Simulation summary

ZnBa₂H₆ [P3̄m1, no. 164]
functional: DD-PBE0
theoretical smallest direct gap: 2.956 eV

PdNa₂Se₂ [Cmc2₁, no. 36]
functional: HSE06 hybrid DFT
theoretical smallest direct gap: 2.208 eV

ScAgHfS4 [Imma], on the lattice of ScAgTiS4
functional: HSE06 hybrid DFT
theoretical smallest direct gap: 1.193 eV

TiSn3S7Se [R3m], +2% uniaxial strain along [0001]
functional: GW (G₀W₀@HSE06)
theoretical smallest direct gap: 1.697 eV

AgScTe₂ [P4̄m2, no. 115]
functional: TPSSh
theoretical smallest direct gap: 2.552 eV

ZrSn₂S₄Se₂ [P3m1, no. 156]
functional: r2SCAN+rVV10
theoretical smallest direct gap: 1.535 eV

SnS (tin monosulfide) [P3m1, no. 156], under biaxial strain of +1.5% in the (0001) plane, other dimensions fixed
functional: HSE06 hybrid DFT
theoretical smallest direct gap: 1.722 eV
experimental value: unstrained SnS (orthorhombic puckered-layer (Pmcn), Pnma): smallest direct gap = 1.28 eV (300 K, polarized reflection/transmission)

SiO₂ (silica) [P2₁2₁2₁, no. 19], under biaxial strain of +2% in the (010) plane, other dimensions fixed
functional: BEEF-vdW
theoretical smallest direct gap: 5.548 eV
experimental value: unstrained SiO2 (P42/mnm): optical gap = 8.75 eV (single crystal, 290 K, optical absorption threshold)

C₁₈H₁₂N₄ [P1̄, no. 2], at 0.5 GPa
functional: HSE06+D3(BJ)
theoretical smallest direct gap: 2.120 eV

AlGa₃NP₃ [Pmm2, no. 25]
functional: evGW@r2SCAN
theoretical smallest direct gap: 1.796 eV

Mg₅CdTe₆ [P3m1, no. 156]
functional: HSE06 hybrid DFT
theoretical smallest direct gap: 2.585 eV
shear modulus (Hill average): 13.86 GPa
Young's modulus (Hill average): 37.05 GPa
elastic constant C11: 60.04 GPa
elastic constant C12: 28.67 GPa
elastic constant C13: 24.91 GPa

Tl₃AsSe₃ (thallium arsenic selenide) [R3m, no. 160], at 1 GPa
functional: OFR2
theoretical smallest direct gap: 0.443 eV
experimental value: Tl3AsSe3 (R3m) at ambient pressure: band gap = 1.3 eV